DFT results

| formula | space group | case | method | remark | result | observed |
|---|---|---|---|---|---|---|
| PuS2I2 | C2/m | - | r²SCAN+rVV10 shifted to the HSE06 gap | - | calculated onset energy in excess of the band gap E_g 0.08 eV; E_onset (direct absorption, α = 10/μm) 1.66 eV; direct absorption coefficient at 589 nm 12 per μm; limiting efficiency of a 0.5-micrometre-thick solar cell based on the direct absorption spectrum 31.2 % | - |
| Zn2SeTe | Pmn21 | - | PBEsol | - | θ_D from elastic constants 246.3 K | - |
| Ti2ZrS3Se3 | P3m1 | external pressure of 2 GPa | r2SCAN | - | mean density of states in a window of roughly ±0.2 eV centred on E_F 0.172 states/eV per atom | - |
| Pd4Al3Ga3 | Pc | - | PET-OMAD-S (machine-learned potential) | - | enthalpy of formation -0.7 eV/atom | - |
| C7H8N2O3S | P-1 | - | r²SCAN+rVV10 | - | 44 component of the elastic stiffness tensor in Voigt notation 14.4 GPa; 55 component of the elastic stiffness tensor in Voigt notation 7.7 GPa; 66 component of the elastic stiffness tensor in Voigt notation 14.8 GPa; 14 component of the elastic stiffness tensor in Voigt notation 2.7 GPa; 15 component of the elastic stiffness tensor in Voigt notation -0.1 GPa; 16 component of the elastic stiffness tensor in Voigt notation -4.7 GPa | - |
| La2Cu4ZnGe3 | P-4m2 | - | r2SCAN | - | 11 component of the elastic stiffness tensor in Voigt notation 181 GPa; 12 component of the elastic stiffness tensor in Voigt notation 40.9 GPa; 13 component of the elastic stiffness tensor in Voigt notation 78.8 GPa; 33 component of the elastic stiffness tensor in Voigt notation 143 GPa; 44 component of the elastic stiffness tensor in Voigt notation 66.0 GPa; 66 component of the elastic stiffness tensor in Voigt notation 45.4 GPa | - |
| SrNiCuGa | R3m | - | r2SCAN | - | bulk modulus K 67 GPa | - |
| PdNF | P-1 | (100) surface, F-terminated, with Pd beneath | r²SCAN+rVV10 | - | outward relaxation of surface F atoms relative to the slab center -0.43 Å | - |
| InBr3 | C2/m | at 300 K | r²SCAN+rVV10 | - | frequency below which phonons contribute 50% of κ_L in 100 nm grains 34 1/cm; frequency below which phonons contribute 90% of κ_L in 100 nm grains 84 1/cm | - |
| Mg2CrTa2O8 | P-1 | - | r²SCAN+U shifted to the HSE06 gap | - | refractive index extrapolated to infinite wavelength 2.01; high-frequency dielectric constant ε_∞ 4.05; n(589 nm) 2.08; Δn (long-wavelength limit) 0.075; birefringence at 589 nm 0.104; V_d 17 | - |
| Mn6Sn2CN | P4/mmm | - | r2SCAN | - | bulk modulus K 99 GPa | - |
| Fe2CoNiPd4P4 | I-42m | - | r²SCAN-L | - | mean density of states in a window of roughly ±0.4 eV centred on E_F 0.425 states/eV per atom | - |
| Ti3AlC(100) (Pm-3m) on top of InSb(100) (F-43m) | - | - | r²SCAN+rVV10 | this method failed a lab check: work of separation | ideal work of separation (W_sep) 2.04 J/m2 | - |
| KHg2InSe4 | I222 | - | r²SCAN+rVV10 | - | conduction-band density-of-states effective mass 0.28 m₀; effective conduction band density of states (300 K) 3.8e+18 per cm³; energy distance from the lowest conduction band to the next 2.11 eV; hole effective mass 1.7 m₀; m_dh* 1.7 m₀; effective valence band density of states (300 K) 5.5e+19 per cm³ | - |
| amorphous tungsten-yttrium (69 at.% W and 31 at.% Y) | - | - | r2SCAN | a learned potential made the glass | harmonic specific heat at 500 K 0.160 J g⁻¹ K⁻¹; harmonic specific heat at 600 K 0.160 J g⁻¹ K⁻¹ | - |
| RhTaO4 | Cmmm | - | HSE06 | - | calculated E_gap 1.2 eV | - |
| Ti2VTeSe4 | P-1 | - | r²SCAN+rVV10 | - | enthalpy of formation -1.1 eV/atom | - |
| YAP (yttrium orthoaluminate) | - | - | r²SCAN+rVV10 | - | maximum acousto-optic figure of merit M_2 for longitudinal waves 0.12 10⁻¹⁵ s³/kg; largest Brillouin scattering figure of merit n⁷p²/ρv 14.7 10⁻⁹ m² s/kg; pressure derivative of the average refractive index (dn/dP) 0.20 10⁻³ per GPa; maximum stress-optic coefficient 1.81 per TPa | - |
| CdRh2Se4 | C2/m | - | PBEsol | - | mean density of states in a window of roughly ±0.2 eV centred on E_F 0.211 states/eV per atom | - |
| Cs2Pt(CO3)2 | C2/m | - | r2SCAN | - | conduction-band effective mass 0.97 m₀ | - |
| monazite-type bismuth phosphate | P21/c | - | HSE06 | - | calculated E_gap 5.3 eV | band gap 3.87 eV (powder, diffuse reflectance) |
| Al2Ga2Se3STe2 | Cm | SL with (m, n) = (1, 1) | r2SCAN | - | directional harmonic mean hole mass ⟨1/m_h*⟩⁻¹ 0.586 m₀ | - |
| Tm3Co2Ge4 | C2/m | - | r2SCAN | - | 44 component of the elastic stiffness tensor in Voigt notation 56.4 GPa; 55 component of the elastic stiffness tensor in Voigt notation 53.5 GPa; 66 component of the elastic stiffness tensor in Voigt notation 83.1 GPa; 15 component of the elastic stiffness tensor in Voigt notation 5.5 GPa; 25 component of the elastic stiffness tensor in Voigt notation 12.1 GPa; 35 component of the elastic stiffness tensor in Voigt notation -19.0 GPa | - |
| BiAlBr6 | P-1 | - | r²SCAN+rVV10 | - | 24 component of the elastic stiffness tensor in Voigt notation -1.0 GPa; 25 component of the elastic stiffness tensor in Voigt notation -0.6 GPa; 26 component of the elastic stiffness tensor in Voigt notation -0.3 GPa; 34 component of the elastic stiffness tensor in Voigt notation 4.2 GPa; 35 component of the elastic stiffness tensor in Voigt notation -3.1 GPa; 36 component of the elastic stiffness tensor in Voigt notation -1.3 GPa | - |